Calculated properties

Ba3SrTe4 (Cmmm) (at 600 K) was studied in r2SCAN+rVV10, where its lattice thermal conductivity along the a axis within a single 100 nm grain equals 2.2 W/(m·K), its b-axis lattice thermal conductivity of a single 100 nm grain equals 2.0 W/(m·K) and its κ$_{L}$ along c in a single 100 nm grain equals 2.3 W/(m·K).

Within DFT-r2SCAN, Fe2 Pt1 Rh6 (C2/m, No. 12) is found to have a mean Bader basin volume V$_{Bader}$ of Fe of 9.9 Å³, a mean Bader basin volume V$_{Bader}$ of Rh of 14.4 Å³ and a mean Bader basin volume V$_{Bader}$ of Pt of 16.6 Å³.

Cu1 Ge1 Se7 Y3 (P6$_{3}$, No. 173) was studied in DFT-r2SCAN, where its conduction-band effective mass equals 0.52 mₑ.

The O 1s core level of Ag3 N1 O3 Se1 (R3c, No. 161) (reference: IrO2, in space group 136) was studied in DFT-r2SCAN, where its BE relative to the VBM equals 530.22 eV, its XPS chemical shift equals 0.22 eV, its initial-state component of the XPS chemical shift equals -1.02 eV and its core-level shift due to final-state effects equals 1.24 eV.

Within r2SCAN with HSE06 band edges, the point defect C$_{O}$ in O3 W1 (P2$_{1}$/c, No. 14) (site 4e at 0.25 0.18 0.49, in the growth that favours it most) is found to have a formation energy at the VBM for charge state +4 of -7.14 eV.

Within r2SCAN+rVV10, Bi2 Nb3 Se6 (P6$_{3}$/mcm, No. 193) is found to have a density of states at the Fermi level of 0.38 per eV per atom.

C8H21NO4S (P-1) was studied in r2SCAN+rVV10 shifted to the HSE06 gap, where its E$_{onset}$ (direct absorption, α = 1/μm) equals 8.71 eV, its calculated blueshift of the absorption onset from the bandgap equals 0.98 eV, its E$_{onset}$ (direct absorption, α = 10/μm) equals 9.20 eV, its direct optical absorption coefficient α at λ = 589 nm equals 0.00 per μm and its ideal solar conversion efficiency of a 0.5 micron thick PV cell without phonon-assisted absorption equals 0.0 %.

Within r2SCAN+U, Cl2 F1 Tl1 V1 (P4/mmm, No. 123) is found to have a mean atomic volume of 21.2 Å^3/atom.

Within r2SCAN0, cochromite (CoCr$_{2}$O$_{4}$) is found to have a formation energy from the elements of -2.47 eV per atom. Experimentally, it has a formation enthalpy of -1430 kJ/mol (298 K, thermochemical tables).

Within DFT-r2SCAN, L12 TaRh$_{3}$ (Pm$\bar{3}$m, No. 221) is found to have a formation energy from the elements of -0.65 eV per atom.

Within DFT-r2SCAN, Ba1 Ge2 P2 (R$\bar{3}$m, No. 166) is found to have a formation energy from the elements of -0.42 eV per atom.

Within DFT-r2SCAN, Bi1 Cu2 La1 O2 S2 (P4mm, No. 99) is found to have a per cent change in a-axis length for a unit-cell volume change of 1 per cent of 0.24 and a Δc/c$_{0}$ in percent at a ΔV/V$_{0}$ of 1% of 0.51.